Values from experiment

composition & method & unit-cell volume [Å³] \\
\hline
Tl2TeO3 (Pban, 48 atoms per cell, diffraction) & experiment & 963.2 \\
Pm2O3 (cubic C-type (bixbyite), Ia-3, Z = 16) & experiment & 1327 \\
NdSb (Fm-3m, Z = 4, diffraction) & experiment & 253.6 \\
CsCrP2S7 (C2, Z = 2, 290 K, diffraction) & experiment & 548.5 \\
Ti6Sn5 (Immm, Z = 4, diffraction) & experiment & 887.8 \\
C3H7O2N (P-1, Z = 2, diffraction) & experiment & 257.7 \\
C7H4ClFO2 (P-1, Z = 2, 100 K, diffraction) & experiment & 330.6 \\
Fe2H4O2F5 (Imma, 52 atoms per cell, diffraction) & experiment & 538.8 \\
GdOF (R-3m, hexagonal axes, Z = 6, powder, X-ray diffraction) & experiment & 249.1 \\
AlBMo (Cmcm, 12 atoms per cell, single crystal, 293 K, single-crystal diffraction) & experiment & 137.8 \\
C17H11S2 (C2/m, 120 atoms per cell, 150 K, diffraction) & experiment & 1340 \\
YbRhSn (P-62m, 9 atoms per cell, single crystal, single-crystal X-ray diffraction) & experiment & 180.1 \\
YCI (C2/m, Z = 4, diffraction) & experiment & 288.4 \\
CeRhBi (orthorhombic TiNiSi-type, Pnma, Z = 4) & experiment & 280.7 \\
CsLi2H6N3 (Cmcm, 48 atoms per cell, diffraction) & experiment & 529.8 \\
Ca3Fe2Ge3O12 (garnet, Ia-3d, 160 atoms per cell, X-ray diffraction) & experiment & 1872 \\
GdCo2 (Fd-3m, 24 atoms per cell) & experiment & 379.5 \\
Ti (P63/mmc, 2 atoms per cell, polycrystal, 300 K, X-ray diffraction) & experiment & 35.35 \\
LaMnPO (P4/nmm, 8 atoms per cell, quoted from Nientiedt et al. 1997) & experiment & 145.2 \\
SnBr2 (hexagonal, P63/m, 18 atoms per cell, single crystal, X-ray diffraction) & experiment & 569.2 \\
C10H7O5W (P-1, Z = 2, 293 K, diffraction) & experiment & 505.8 \\
GdCo3Ni2 (alloy, P6/mmm, Z = 1) & experiment & 84.39 \\
Rb2PtCl6 (K2PtCl6 type, Fm-3m, Z = 4) & experiment & 964.4 \\
Ce3S4 (Th3P4 type, I-43d, Z = 4) & experiment & 641.2 \\
AgAsS2 (R-3, hexagonal axes, Z = 18, diffraction) & experiment & 1544 \\
SrAgF4 (KBrF4 type, I4/mcm, 24 atoms per cell) & experiment & 366.4 \\
Th3P4 (I-43d, Z = 4) & experiment & 647.9 \\
Zn4Be3Si3O12S (genthelvite, P-43n, Z = 2) & experiment & 541.1 \\
SiV3 (A15, Pm-3n, 8 atoms per cell) & experiment & 105.7 \\
ZrMo2 (C15, Fd-3m, 24 atoms per cell) & experiment & 435.5 \\
C4H3O2N2F (P21/c, 48 atoms per cell, 293 K, diffraction) & experiment & 482.4 \\
NH4H2PO4 (tetragonal, KH2PO4 type, I-42d, 48 atoms per cell, 298 K) & experiment & 424.5 \\